First-principles data

PtSr₄ (P2/m, #10); PBEsol; energy of formation: -0.40 eV per atom
Ca2TeF2 (P-3m1), -1.5% biaxial strain in the (11-20) plane; MACE-MPA-0 (machine-learned potential); volume: 20.9 Å³ per atom
GaIn₂P₂As (Cm, #8); r2SCAN (remark: without LO-TO splitting); top optical phonon: 352 cm⁻¹
InHf₆Sb₂ (P-62m, #189); r2SCAN; interband ε2 (3 eV): 11; interband ε2 (5 eV): 9.2
AcCeRb₂S₄ (P2/m, #10); r2SCAN+rVV10; energy of formation: -2.15 eV per atom
Mn₂MgP₂ (P-3m1, #164); r2SCAN; bulk modulus: 69 GPa
RbNaTe (P4/nmm); EV93; mean electron mass: 0.27 electron masses
Mn4(P4O13)(PO4)(P2O7) (P-1); r2SCAN+U; energy above hull: 21 meV/atom; density: 3.14 g/cm³
RhCo₇Sc₈ (Pm-3m, #221); r2SCAN; energy of formation: -0.39 eV per atom
Na (elemental sodium) (Im-3m, #229); r2SCAN; volume: 37.7 Å³ per atom [observed: volume = 37.71 Å³/atom (5 K, diffraction)]
Cs₂PtF₆ (caesium hexafluoroplatinate(IV)) (P-3m1, #164); r2SCAN; vibrational free energy (50 K): 43 meV/atom; vibrational free energy (100 K): 37 meV/atom; vibrational free energy (200 K): 17 meV/atom; vibrational free energy (298 K): -12 meV/atom; vibrational free energy (600 K): -143 meV/atom; vibrational free energy (1000 K): -375 meV/atom
melt-quenched amorphous La₀.₂Al₀.₂O₀.₆, Nb_Al, mean over sites; HSE06 (remark: this method missed its lab check; a learned potential made the glass; only 2 of 6 sites gave a value); vertical level above valence band (charge +1 to 0): 5.12 eV; vertical level below conduction band (charge +1 to 0): 0.22 eV; vertical level above valence band (charge 0 to -1): 5.48 eV; vertical level below conduction band (charge 0 to -1): -0.23 eV